Laboratory data

LaCl3 (P63/m, at about 293 K, by solid-state NMR, on a powder, for Cl) by measurement -> field gradient asymmetry 0.49